Simulation summary

## Ba4Se2STe (space group Pmmm)
MACE-MPA-0 (machine-learned potential) results
ΔHf: -2.0 eV/atom

## RhIrGe2 (space group P21/m)
r2SCAN meta-GGA results
ΔHf: -0.5 eV/atom

## La3Au3Sb4 (space group I-43d)
DFT (PBEsol) results
ΔHf: -1.0 eV/atom

## CaYPtGa (space group Amm2)
PET-OMAD-S (machine-learned potential) results
ΔHf: -0.8 eV/atom

## YBiTe (space group P4/nmm)
r²SCAN+rVV10 results
ΔHf: -1.2 eV/atom

## Ti2Ni2IrCuAl2 (space group P-4m2)
r2SCAN meta-GGA results
ΔHf: -0.7 eV/atom

## ScAg2Zn (space group I-4m2)
r2SCAN meta-GGA results
ΔHf: -0.2 eV/atom

## Ag4Au8Sb (space group Pmm2)
r2SCAN meta-GGA results
ΔHf: 0.0 eV/atom

## melilite-type dicalcium magnesium disilicate
r²SCAN+rVV10 results
ΔHf: -3.3 eV/atom
observed: formation enthalpy = -3878.3 kJ/mol (akermanite, 298.15 K)

## orthorhombic sodium tantalate (space group Pnma)
r2SCAN meta-GGA results
ΔHf: -2.9 eV/atom
observed: formation enthalpy = -1378 kJ/mol, or -2.856 eV/atom (orthorhombic perovskite, powder, 298 K, oxide melt solution calorimetry with thermochemical cycle)

## PtAuTe3 (space group P21/m)
r²SCAN+rVV10 results
ΔHf: -0.2 eV/atom

## Ba5SrZn6 (space group Cmmm)
r2SCAN meta-GGA results
ΔHf: -0.2 eV/atom

## cubic Laves phase GdAl2
r2SCAN meta-GGA results
ΔHf: -0.6 eV/atom

## CaYAgS3 (space group Cmcm)
r2SCAN meta-GGA results
ΔHf: -1.8 eV/atom

## Rb2Li2SiO4 (space group C2/m)
MACE-MPA-0 (machine-learned potential) results
ΔHf: -1.9 eV/atom

## SrCaGe (space group P-62m)
r2SCAN meta-GGA results
ΔHf: -0.7 eV/atom